| formula | space group | system | theory | remark | result | expt. |
|---|---|---|---|---|---|---|
| Ba3Al2F12 | Pnnm | - | HSE | - | theoretical minimum direct band gap 9.22 eV; theoretical electronic band gap E<sub>g</sub> with SOC included 9.22 eV | - |
| La<sub>3</sub>Sb<sub>2</sub>Te | #164 | - | r²SCAN+rVV10 | - | color coordinate L* 66; colour parameter a* -2; CIELAB yellow-blue coordinate b* -1; C* (CIELAB color) 2 | - |
| langasite-type La<sub>3</sub>Ga<sub>5</sub>HfO<sub>14</sub> | - | - | r²SCAN | - | energy above hull (E<sub>hull</sub>) 2 meV atom⁻¹; crystal binding energy relative to isolated atoms 6.02 eV atom⁻¹; D<sub>calc</sub> 6.30 g cm⁻³; formation enthalpy with spin-orbit coupling -2.889 eV atom⁻¹ | - |
| sodium lanthanum cerium selenide Na<sub>3</sub>LaCe<sub>2</sub>Se<sub>6</sub> | #12 | - | r²SCAN+rVV10 shifted to the HSE06 gap | - | static refractive index n(0) 2.15; electronic contribution to the dielectric constant 4.63; n at 589 nm 2.23; zero-frequency electronic birefringence Δn(0) 0.106; Δn at 589 nm 0.123; Abbe number V<sub>d</sub> 22 | - |
| lithium samarium yttrium telluride LiSm<sub>2</sub>YTe<sub>5</sub> | #12 | - | r²SCAN | - | average volume per atom 33.5 Å^3/atom | - |
| titanium molybdenum germanide TiMoGe<sub>4</sub> | #12 | - | r²SCAN | - | unscreened free-electron (Drude) plasma energy 4.68 eV; minimum unscreened plasma energy over polarizations 3.58 eV; first (lowest) plasmon energy 19.27 eV; solar absorptivity of the opaque material 43 %; VLT (10 nm film) 18 %; width of the hyperbolic frequency range 0.00 eV | - |
| SrNb<sub>4</sub>O<sub>6</sub>(001)/HoNiSb(100) interface | - | - | r²SCAN+rVV10 | - | shortest film–substrate distance 1.87 angstrom; interface dipole -0.71 eV | - |
| Hf12InAl3 | P4/mmm | - | r²SCAN | - | λ<sub>dip</sub> (reflectance) 690 nm; dip reflectivity R<sub>dip</sub> 56 % | - |
| Zr-Fe-Sn compound Zr<sub>6</sub>FeSn<sub>2</sub> | #189 | - | GGA-PBEsol | - | average volume per atom 20.7 Å^3/atom | - |
| chalcopyrite silver aluminium sulfide | #122 | based on the r2SCAN crystal structure | G₀W₀@HSE06 | - | theoretical energy band gap 3.72 eV | band gap 3.19 eV (the energy of the direct band-edge exciton, at 300 K, by thermoreflectance spectroscopy, on a single crystal) |
| Ti(AsO<sub>4</sub>)F | #15 | conduction-band electrons | HSE06+SOC | - | thermopower at 300 K for a doping level of 1e+18 cm⁻³ -670 μV/K; thermopower at 300 K for a doping level of 1e+19 cm⁻³ -473 μV/K; thermopower at 300 K for a doping level of 1e+20 cm⁻³ -283 μV/K; thermopower at 300 K for a doping level of 1e+21 cm⁻³ -122 μV/K | - |
| LiCa2C3H | P4/mbm | - | r²SCAN+SOC | - | undoped conductivity σ divided by scattering time τ at 900 K 0.00048 ×10¹⁸ per Ω m s | - |
| lithium strontium nickel hydride Li<sub>2</sub>SrNiH<sub>6</sub> | #12 | - | r²SCAN | - | average volume per atom 10.3 Å^3/atom | - |
| Y2Au3Zn2 | Cmcm | - | r²SCAN | - | real part of the dielectric function at 633 nm -12; dielectric loss factor ε″ at 633 nm wavelength 13 | - |
| manganese platinum germanide Mn<sub>2</sub>Pt<sub>5</sub>Ge | #55 | - | r²SCAN | - | minimum platinum–germanium bond distance d<sub>min</sub> 2.57 angstrom; minimum manganese–platinum bond distance d<sub>min</sub> 2.69 angstrom | - |
| hafnium cobalt silicide HfCo<sub>2</sub>Si<sub>2</sub> | #139 | - | PBEsol+SOC | - | plasma frequency along the a axis 3.7 eV; plasma energy along the c axis 5.6 eV | - |
| Ti6GaN | R-3 | - | MACE-MPA-0 (machine-learned potential) | without LO-TO splitting | ω<sub>max</sub>(Γ) 505 1/cm | - |
| K3TaTeSe3 | R3m | - | r²SCAN+rVV10 | - | shear elastic modulus 8.2 GPa; Young's modulus 21.3 GPa; ν 0.31; D<sub>calc</sub> 4.15 g cm⁻³; inverse volume compressibility 18.4 GPa; universal anisotropy index A^U 1.6 | - |
| lithium uranium nitride Li<sub>3</sub>UN<sub>3</sub> | #107 | - | HSE | - | average volume per atom 11.9 Å^3/atom | - |
| copper lead arsenide Cu<sub>2</sub>PbAs<sub>2</sub> | #122 | - | r²SCAN | - | average volume per atom 21.7 Å^3/atom | - |
| Cd<sub>2</sub>OSe | #122 | pressure: 4 GPa | N12 | - | average volume per atom 20.4 Å^3/atom | - |
| Nb-Rh-Pd compound Nb<sub>6</sub>RhPd | #200 | (110)-oriented surface, top layer 2 Nb, then 2 Nb and 2 Nb | r²SCAN | - | WF 3.78 eV | - |
| cesium copper carbide CsCuC<sub>2</sub> | #123 | - | r²SCAN | - | formation energy from the elements 0.17 eV atom⁻¹ | - |
| yttrium nickel silicide Y<sub>3</sub>Ni<sub>3</sub>Si | #12 | - | r²SCAN | - | main component V<sub>zz</sub> of the EFG tensor at Si 0.83 ×10²¹ V/m²; (V<sub>xx</sub> − V<sub>yy</sub>)/V<sub>zz</sub> at the Si site 0.98 | - |
| MgCdSeS | #33 | - | r²SCAN | - | magnetic moment 0.00 Bohr magnetons per atom | - |
| Ca2Pd6Ge | R-3m | - | r²SCAN | - | reflectivity (450 nm) 57 %; reflectivity (550 nm) 55 %; reflectivity (633 nm) 55 %; reflectivity (650 nm) 55 % | - |
| LiNbO3-type zinc metastannate | - | - | r²SCAN | - | D<sub>calc</sub> 6.86 g cm⁻³; decomposition energy ΔE<sub>d</sub> (compound minus competing phases) 32 meV atom⁻¹; crystal binding energy relative to isolated atoms 4.39 eV atom⁻¹ | - |
| CsTlAg2Br6 | R3 | - | r²SCAN+rVV10 | - | energy separation between the two highest valence bands 0.00 eV | - |
| Nb2W3Mo2 | R-3m | (10-11) surface, ending in Nb over Mo | r²SCAN | - | E<sub>surf</sub> 3.29 J/m^2 | - |
| ZrMn<sub>2</sub>BC | #63 | - | r²SCAN | - | shear elastic modulus 122 GPa; Young's modulus 302 GPa; ν 0.24; D<sub>calc</sub> 6.69 g cm⁻³; inverse volume compressibility 190 GPa; universal anisotropy index A^U 0.33 | - |
| HgCdO2 | R-3m | Hg vacancy | r²SCAN with HSE06 band edges | further charges may be stable | no-phonon line energy for electron trapping by the defect in charge state +2 1.45 eV | - |
| RbMoBr<sub>3</sub>Cl<sub>3</sub> | #8 | - | r²SCAN+U+rVV10 | - | mean atoms-in-molecules (AIM) charge on Rb 0.88 e; mean atoms-in-molecules (AIM) charge on Mo 2.00 e; mean atoms-in-molecules (AIM) charge on Br -0.43 e; mean atoms-in-molecules (AIM) charge on Cl -0.52 e | - |